formula, space group, system, functional, calculated bandgap [eV], observed
WP₂, "Cmc2₁, orthorhombic", -, HSE06 hybrid DFT, 0.00, "band gap = 0 eV (a metal, no gap)"
CO₂-III, "Cmce, orthorhombic", at 2 GPa, DD-RSH-CAM, 12.04, -
Mg₄SSe₂Te, "P4̄m2, tetragonal", -0.8% uniaxial strain along [110], r2SCAN0, 3.76, -
defect chalcopyrite ZnGa₂Te₄, -, -, HSE06 hybrid DFT, 1.89, "band gap = 1.35 eV (defect chalcopyrite, 298 K, structure assignment uncertain)"